Calculated properties

At the PET-OMAD-S (machine-learned potential) level, elpasolite cesium sodium yttrium fluoride (Cs2NaYF6) shows a lowest zone-center optical phonon frequency (negative if imaginary) of 58.95 cm⁻¹, an αV/3 (300 K) of 31.56 ppm/°C, a Grüneisen parameter at 300 K of 1.613, a constant-pressure heat capacity at 300 K of 240.1 J/(mol K) and an absolute entropy at 298.15 K of 358.9 J/(mol K).
According to a learned potential, harmonic, on a structure that the potential relaxed and DFT didn't, trigonal BaMg₂Sb₂ (space group P3̄m1, #164) (element: Sb) has an upper-to-lower edge frequency ratio of the lowest phonon band gap (machine-learning potential, 1 if no gap) of 1.36, a MLIP zero-point energy E_ZPE of 26.4 meV/atom, a MLIP vibrational entropy S_vib at 298 K of 191.0 J/(mol K), a Sb phonon band center (MLIP) of 105 cm⁻¹ and an rms displacement of Sb along one axis at 298 K from a machine-learned potential of 0.096 Å.
At the a learned potential, harmonic, on a structure that the potential relaxed and DFT didn't level, hexagonal HfRhSi (space group P6̄2m, #189) shows an upper-to-lower edge frequency ratio of the lowest phonon band gap (machine-learning potential, 1 if no gap) of 1.07, a MLIP zero-point energy E_ZPE of 38.4 meV/atom and a MLIP vibrational entropy S_vib at 298 K of 90.9 J/(mol K).
According to PBEsol, trigonal CdZnSSe (space group P3m1, #156) has a lowest zone-center optical phonon frequency (negative if imaginary) of 46.49 cm⁻¹, an αV/3 (300 K) of 5.473 ppm/°C, a basal-plane linear expansion coefficient α⊥ at 300 K of 6.338 ppm/°C, an αc at 300 K of 3.743 ppm/°C, a Grüneisen parameter at 300 K of 0.623 and a constant-pressure heat capacity at 300 K of 93.76 J/(mol K).
According to r2SCAN+rVV10, harmonic, orthorhombic scandium(III) sulfide (Sc2S3) (space group Immm, #71) has an ω_upper/ω_lower of the lowest phonon gap (r2SCAN, 1 if none) of 1, a zero-point vibrational energy (ZPVE) from the r2SCAN meta-GGA of 42.7 meV/atom and an entropy of lattice vibrations at 298 K at the r2SCAN level of 129.5 J/(mol K). Experimentally, Sc2S3 (Fddd) has a standard entropy of 29.5 cal/(mol K) (298 K).
According to PBEsol, cubic SrPb₃Se₄ (space group Pm3̄m, #221) has an αV/3 (300 K) of 21.00 ppm/°C, a Grüneisen parameter at 300 K of 2.272, a constant-pressure heat capacity at 300 K of 204.40 J/(mol K) and an absolute entropy at 298.15 K of 390.48 J/(mol K).
At the PBEsol, harmonic, at constant volume level, orthorhombic KTb₂CuS₄ (space group Cmcm, #63) shows a harmonic Cv(298 K) from PBEsol of 185.6 J/(mol K).
At the PET-OMAD-S (machine-learned potential) level, otavite (CdCO3) (space group R-3c) shows an αV/3 (300 K) of 10.28 ppm/°C, a Grüneisen parameter at 300 K of 1.211, a constant-pressure heat capacity at 300 K of 82.25 J/(mol K) and an absolute entropy at 298.15 K of 97.95 J/(mol K). Experimentally, it has a linear thermal expansion coefficient of -2.13 10⁻⁶/K (along a), a heat capacity of 82.4 J/(mol K) (298 K) and a standard entropy of 25.2 cal/(mol K) (298 K).
According to PBEsol, quasi-harmonic to first order, at constant pressure, tetragonal Ac₂Ti₂As₂O₃ (space group I4/mmm, #139) has a PBEsol specific heat at constant pressure at 300 K of 202.5 J/(mol K).
According to PET-MAD, anharmonic (SCPH), at 300 K, on a structure that the potential relaxed and DFT didn't, monoclinic AlWO₄ (space group C2/m, #12) (temperature: 300) has a mean atomic volume at 300 K by SCPH with a machine-learned force field (MLFF) of 9.98 Å3/atom and a SCPH vibrational entropy S_vib at 300 K (MLIP) of 82.8 J/(mol K). As measured, it has a volume of 9.78 Å³/atom (diffraction).
According to PBEsol, quasi-harmonic to first order, at constant pressure, with the electrons' part, if any, hexagonal Zr₅PdBi₃ (space group P6₃/mcm, #193) has a PBEsol specific heat at constant pressure at 300 K of 225.0 J/(mol K).
According to PET-OMAD, anharmonic (SCPH), on a structure that the potential relaxed and DFT didn't, rhombohedral AgBiSn₃Te₅ (space group R3m, #160) (temperature: 600) has a vibrational free energy at 600 K from SCPH with a machine-learned potential of -268.5 meV/atom, a SCPH vibrational entropy S_vib at 600 K (MLIP) of 681 J/(mol K) and an onset temperature of phonon stability (SCPH, ML potential) of 0.0 K.
According to self-consistent phonons (a learned potential corrected by PBEsol, on DFT's structure as the potential relaxed it when warm), orthorhombic IrPS (space group Pmn2₁, #31) (temperature: 300) has a vibrational entropy at 300 K by SCPH in a potential corrected to PBEsol of 61.8 J/(mol K) and a dynamical stabilization temperature (SCPH, PBEsol-corrected potential) of 0.0 K.
According to r2SCAN+rVV10, harmonic, at constant volume, Tl2SrI4 (space group I4/mmm) has a molar heat capacity at constant volume at 298 K (harmonic, r²SCAN) of 173.6 J/(mol K).
At the PBEsol, harmonic level, hexagonal KAgTe (space group P6₃/mmc, #194) (element: Ag) shows an upper bound over lower bound of the lowest phononic bandgap from DFT-PBEsol (taken as 1 without a gap) of 1, a harmonic ZPVE at the GGA-PBEsol level of 17.3 meV/atom, a PBEsol vibrational entropy S_vib at 298 K of 144.0 J/(mol K), a harmonic Cv(298 K) from PBEsol of 73.5 J/(mol K), a normalized first moment of the Ag partial phonon DOS (PBEsol) of 86 cm⁻¹ and an Ag RMS thermal displacement per Cartesian direction at 298 K from PBEsol of 0.144 Å.
At the r2SCAN, quasi-harmonic to first order, at constant pressure level, orthorhombic Mg₃Pd₂AuH₃ (space group Pmmm, #47) shows a r2SCAN isobaric heat capacity at 300 K of 186.3 J/(mol K).